Computed values

orthorhombic Co$_4$Ni$_3$ in Immm, (1 1 0)-oriented surface, 4.0 Å thick film by GGA-PBEsol → magnetic moment 1.30 μB per atom
Bi2AmO4I in P4/mmm by r²SCAN → magnetic moment 0.00 μB per atom
hexagonal Sc$_2$Ga in P6$_3$/mmc by r²SCAN → magnetic moment 0.30 μB per atom
tetragonal Mn$_6$SiGeC$_2$ in I$\bar{4}$2m, ε$_{biax}$ = +3% in the (001) plane by LDA → magnetic moment 1.10 μB per atom
orthorhombic NbNi$_4$ in Imma by r²SCAN → magnetic moment 0.00 μB per atom
orthorhombic Mn$_2$CoIr$_6$Ga$_2$Ge in Immm by r²SCAN → magnetic moment 0.93 μB per atom
FeRu2Ir3 in P21/m by r²SCAN → magnetic moment 0.00 μB per atom
Heusler Co2TiSn in Fm-3m by r2SCAN+D4 → magnetic moment 0.50 μB per atom [lab value: net moment = 0.492 μB/atom (at 5 K, by SQUID magnetometry, on a polycrystal)]